Within DFT-r2SCAN, AsCHf$_2$ [P6$_3$/mmc] is found to have a calculated density of 11.64 g/cm³, a decomposition energy (negative if stable) of 20 meV per atom, a cohesive energy of the solid of 6.90 eV per atom and a density of states at the Fermi level of 0.46 per eV per atom. Within DFT-r2SCAN, H$_3$Pd$_4$ [Pm$\bar{3}$m] is found to have a mean atomic volume of 9.6 Å³ per atom. epsilon-hafnium(II) hydride [I4/mmm] was studied in DFT (LDA), where its mean atomic volume equals 8.3 Å³ per atom. In experiments on HfH2 (I4/mmm), the volume is 8.77 Å³/atom (diffraction). AlBN$_2$ [P$\bar{4}$m2] was studied in PET-MAD-S 1.6 (machine-learned potential) (remark: doubtful: the cell and its end members may not have kept one structure), where its formation energy referenced to the F$\bar{4}$3m phases of BN and AlN equals 352.6 meV per atom. K2NaOsO6 [Fmm2] was studied in DFT-r2SCAN, where its calculated density equals 4.43 g/cm³ and its cohesive energy of the solid equals 4.22 eV per atom. Within DFT-r2SCAN, Bi$_2$KS$_4$Tl [P2/m] is found to have an electron density-of-states effective mass of 0.25 m_0, a lightest principal electron mass of 0.19 m_0, a heaviest principal electron mass of 0.46 m_0, a vertical energy gap from the conduction band edge to the next band up of 0.58 eV, a valence-band DOS effective mass of 0.26 m_0 and a hole effective mass in the lightest direction of 0.26 m_0. CRuTiW [P6$_3$mc] was studied in DFT-r2SCAN (remark: without LO-TO splitting), where its highest Γ-point phonon frequency equals 676 cm-1. BaLa5In2 [P4/mmm] was studied in r²SCAN+rVV10, where its mean atomic volume equals 33.3 Å³ per atom. InLiSr [Pnma] (wavelength: 300, thickness: 10) was studied in PBE, for the best-conducting or the mean polarisation, where its first plasmon energy E$_p$ (best-conducting or mean polarisation) equals 9.69 eV. Ac2GeF2 [P-3m1] was studied in DFT-r2SCAN, where its calculated density equals 7.44 g/cm³, its decomposition energy (negative if stable) equals 86 meV per atom and its cohesive energy of the solid equals 5.29 eV per atom. Bi$_2$Sn$_2$Sr [R$\bar{3}$m] was studied in DFT-r2SCAN, where its enthalpy of formation equals -0.36 eV per atom. Within r²SCAN, for the best-conducting or the mean polarisation, CsNb$_9$Se$_{18}$ [P$\bar{3}$m1] (wavelength: 555, thickness: 200) (remark: above a zero of ε1 at 0.26 eV that is too damped to count) is found to have a first plasmon energy E$_p$ (best-conducting or mean polarisation) of 7.27 eV. A phosphorus vacancy in BeK$_2$P$_2$ [Cmc2$_1$] was studied in r²SCAN+rVV10, against HSE06's band edges, where its defect donor level below the conduction band edge equals 1.63 eV, its defect acceptor level above the valence band edge equals 1.55 eV and its min(E$_T$ − E$_V$, E$_C$ − E$_T$) for the deepest defect level equals 0.54 eV. Within r²SCAN+rVV10 with independent particles and HSE06's gap, at 589 nm, germanium disulphide [Ibam] is found to have a birefringence Δn at 589 nm for a photon energy below the direct gap of 0.306 and a refractive index at 589 nm (for photon energies below the direct gap) of 2.28. AlInP$_2$ [P3m1] ((0001) biaxial strain, ε = -0.8%) was studied in DFT-PBEsol, where its mean atomic volume equals 22.5 Å³ per atom. Within DFT-r2SCAN, ReTa [Pm$\bar{3}$m] is found to have a magnetization M of 0.00 Bohr magnetons per atom.